Calculated properties

1. monoclinic Al3Mg7 (C2/m): r²SCAN elastic stiffness constant C11 90.9 GPa, elastic stiffness constant C12 33.2 GPa, elastic stiffness constant C13 28.3 GPa, elastic stiffness constant C22 82.7 GPa, elastic stiffness constant C23 35.5 GPa, elastic stiffness constant C33 86.1 GPa
2. monoclinic C3La2N6 (C2/m): HSE06 calculated Eg 3.8 eV
3. hexagonal AsCaGaO (P63mc): GGA-PBEsol calculated smallest direct gap 1.622 eV
4. tetragonal Ag5Zn3 (P4/mmm): r²SCAN reflectance at 450 nm 59 %, reflectance at 550 nm 80 %, reflectance at 633 nm 93 %, reflectance at 650 nm 94 %
5. LaTaO4 (Cmc21): HSEsol atomic volume 13 Å³/atom; vs expt.: volume = 13.63 Å³/atom (diffraction)
6. Na2Pd(OH)6 (P-3): r2SCAN+rVV10 mean Na Bader volume 8.0 Å^3, mean Pd Bader volume 11.0 Å^3, mean O Bader volume 15.1 Å^3, mean H Bader volume 2.0 Å^3
7. orthorhombic MgPb2S3 (Immm), (100) facet, 7.9 Å thick: GGA-PBEsol surface ionization potential (IP) 4.6 eV
8. L21 Au2DyIn: r²SCAN (remark: 4f levels left out) calculated Eg 0.0 eV